formula & space group & system & functional & remark & result & measured \\
\hline
LuYNCl3 & P21/m & - & DFT-HSE06 & - & theoretical direct gap E$_{g}$^dir 4.13 eV; crystal density 4.80 g/cc & - \\
Au$_{3}$CsSe$_{2}$ & P$\bar{3}$m1 & - & SCAN & - & directional harmonic mean hole mass ⟨1/m$_{h}$*⟩⁻¹ 0.562 mₑ & - \\
orthorhombic BMo & - & - & DFT-PBE & - & density of states within about 0.2 eV of the Fermi energy 0.446 states/eV per atom; mean magnitude of the group velocity on the Fermi surface 5.778 10⁵ m/s & - \\
F–Si(O)–S–Si–OH surface dimer (ε = +1.5%) & - & - & Quantum ESPRESSO (PBE, equivalent core) & - & Si 2p binding energy shift of the right atom 1.31 eV & - \\
Li6AlSn & P4/mmm & - & DFT-r2SCAN & - & formation energy from the elements -0.2 eV/atom & - \\
tetragonal MoO$_{6}$Sr$_{2}$Zn & - & - & DFT-HSE06 & - & theoretical band gap 3.6 eV & band gap = 2.7 eV (powder, diffuse reflectance) \\
CeV2Si2N & P4/mmm & - & DFT-PBE & - & mean atomic volume 15 A^3/atom & - \\
MnF4 & P-1 & - & r2SCAN+U & the magnetic order is undecided & maximum local magnetic moment 2.35 μB; saturation magnetic polarisation J$_{s}$ 0.00 T; energy of the lowest non-ferromagnetic order relative to the ferromagnetic state -4 meV per magnetic atom & - \\
InLi & Pm$\bar{3}$m & on the lattice of LiAg & DFT-PBEsol & - & electron-phonon coupling strength λ 0.295; electronic mean free path at T = 300 K 21.45 nm & - \\
HgLu$_{2}$Te$_{4}$ & P2/m & - & r2SCAN+rVV10 & - & net magnetic moment μ 0.0 μB/atom & - \\
GePtZn & Pnma & - & DFT-r2SCAN & - & formation energy from the elements -0.3 eV/atom & - \\
HgI$_{4}$Mg & P2$_{1}$/m & 2D slab, 2 layers & PBE+D3(BJ) & - & cleavage energy E$_{cl}$ 0.2 J/m2 & - \\
LiFeW3Cl12 & P312 & - & r2SCAN+U+rVV10 & the magnetic order is undecided & maximum local magnetic moment 3.59 μB; saturation magnetic polarisation J$_{s}$ 0.03 T; energy of the lowest non-ferromagnetic order relative to the ferromagnetic state -27 meV per magnetic atom & - \\
Fe$_{2}$LiO$_{6}$P & C222 & - & r2SCAN+U & - & mean atomic volume 10 A^3/atom & - \\
fluorite-type H$_{2}$Sc & Fm$\bar{3}$m & - & DFT-r2SCAN & - & Debye characteristic temperature from elastic data 805.6 K & - \\
F$_{4}$MnPd & Pnc2 & - & r2SCAN+U & - & mean atomic volume 13 A^3/atom & - \\